crystal  symmetry  system  expt.  theory  volume [Å³ per atom]
tetragonal KHoS2  I4/mcm  -  KHoS2 (R-3m): volume 25.39 Å³/atom (303 K, diffraction)  r2SCAN+rVV10  26.1
tetragonal B3P2Sb  I-4m2  -  -  DFT (PBE)  14.0
In  I4/mmm  +1% uniaxial strain along [100]  unstrained In (I4/mmm): volume 26.14 Å³/atom (diffraction)  AM05  26.0
rhombohedral tetraaluminium tricarbide  R-3m  4 GPa  Al4C3 (R-3m) at ambient pressure: volume 11.42 Å³/atom (diffraction)  DFT (r2SCAN)  11.2
hexagonal indium(II) telluride  P-6m2  -  InTe (Fm-3m): volume 29.22 Å³/atom (diffraction)  r2SCAN+D4  36.3
CoNiSi  P-62m  -  -  DFT (PBE)  11.3
monoclinic KSbO2  C2/c  -  -  rev-vdW-DF2  18.6
InBP2  R3m  -3.6% biaxial strain in the (0001) plane  -  DFT (LDA)  16.7
rhombohedral BiGe3Te2  R-3m  -  -  r2SCAN+D4  29.4
beta-cristobalite silicon(IV) oxide  I-42d  biaxially strained by +2% in the (001) plane  unstrained SiO2 (P3221): volume 13.03 Å³/atom (diffraction)  rSCAN  15.4
tetragonal Cs2Sr9S9  I4/mmm  -  -  DFT (r2SCAN)  33.2
trigonal Sc2InN3  P-3m1  -  -  DFT (LDA)  11.3
hexagonal Y2CBr  P63/mmc  -  -  DFT (r2SCAN)  20.8
trigonal Hf4GaC3  P3m1  -  -  DFT (r2SCAN)  14.4
orthorhombic Rb2CuTaS4  Fddd  -  volume 28.19 Å³/atom (diffraction)  hybrid DFT (HSE06)  29.2
monoclinic GaICl4  C2  -  -  rev-vdW-DF2  31.6